{"compound": "tetragonal CO2 (carbon dioxide)", "space_group": "I-42d", "method": "r2SCAN", "theoretical band gap [eV]": 8.59}
{"compound": "rhombohedral F6NaTc", "space_group": "R-3", "method": "r2SCAN", "theoretical band gap [eV]": 0.33}
{"compound": "rhombohedral AsB8P", "space_group": "R3m", "method": "HSE06", "theoretical band gap [eV]": 2.17}
{"compound": "Au3Mn", "system": "(100)-oriented film, t ≈ 8 Å, outermost Au atoms replaced with Pd", "method": "HSE12s", "theoretical band gap [eV]": 0.00}
{"compound": "hexagonal gadolinium oxysulfide", "method": "r2SCAN+rVV10", "theoretical band gap [eV]": 3.22, "experiment": "optical gap = 4.6 eV (roughly, at an unstated temperature)"}
{"compound": "rhombohedral NaPuSeTe", "space_group": "R3m", "method": "HSE06", "theoretical band gap [eV]": 1.60}
{"compound": "Li2O", "space_group": "Pnma", "method": "MN15-L", "theoretical band gap [eV]": 6.53, "experiment": "Li2O (Fm-3m): band gap = 8.0 eV"}
{"compound": "tetragonal CeCuKTe4", "space_group": "P4/nmm", "method": "HSE06", "theoretical band gap [eV]": 0.00}
{"compound": "monoclinic Ca2O6RhRu", "space_group": "P21/c", "method": "HSE06", "theoretical band gap [eV]": 1.19}
{"compound": "orthorhombic CdCsGdO3", "space_group": "Cmcm", "method": "HSE06", "theoretical band gap [eV]": 3.52}
{"compound": "rhombohedral AlCr2GaO6", "space_group": "R3", "method": "HSE06", "theoretical band gap [eV]": 4.60}
{"compound": "cubic Cr4HfZr", "space_group": "F-43m", "method": "HSE03", "theoretical band gap [eV]": 0.00}
{"compound": "monoclinic Pt3Ru2V5", "space_group": "P2/m", "method": "r2SCAN", "theoretical band gap [eV]": 0.00}
{"compound": "SbHBrCl6", "space_group": "P1", "method": "r2SCAN+rVV10", "theoretical band gap [eV]": 0.00}
{"compound": "ZrSnS3", "space_group": "Pnma", "method": "evGW0", "theoretical band gap [eV]": 1.93, "experiment": "band gap = 1.16 eV (powder, optical measurement)"}
{"compound": "cubic KO3Os", "space_group": "Pm-3m", "method": "r2SCAN", "theoretical band gap [eV]": 0.46}
{"compound": "BaAg2SnSe3S", "space_group": "P1", "method": "HSE06", "theoretical band gap [eV]": 0.98}
{"compound": "tetragonal Cl4Cu7S3", "space_group": "I-4m2", "method": "r2SCAN", "theoretical band gap [eV]": 0.00}
{"compound": "rhombohedral BiLiSe2", "space_group": "R-3m", "method": "HSE06", "theoretical band gap [eV]": 1.57}
{"compound": "BaRhO2", "space_group": "Cmcm", "method": "HSE06", "theoretical band gap [eV]": 0.00}
{"compound": "HfO4Sn", "system": "(001)-oriented film, slab thickness of about 10 Å, surface indexed in the ordered cell", "method": "HSEsol", "theoretical band gap [eV]": 3.92}
{"compound": "CdZn3Se4", "space_group": "R3m", "system": "+2.4% biaxial strain in the (11-20) plane, other dimensions held", "method": "DD-RSH-CAM", "theoretical band gap [eV]": 1.84, "experiment": "CdZn3Se4 (alloy, F-43m): band gap = 2.46 eV (film, 15 K, photoluminescence)"}
{"compound": "orthorhombic BCTi2", "space_group": "Pmma", "method": "r2SCAN", "theoretical band gap [eV]": 0.00}
{"compound": "tetragonal InPdSb", "space_group": "P42/mmc", "method": "HSE06", "theoretical band gap [eV]": 0.00}